First ionization energy
- phosphorus: 10.49 eV
- beryllium: 9.32 eV
- cerium: 5.54 eV
- lanthanum: 5.58 eV
- helium: 24.59 eV
- magnesium: 7.65 eV
- indium: 5.79 eV
- vanadium: 6.75 eV
- germanium: 7.90 eV
- bismuth: 7.29 eV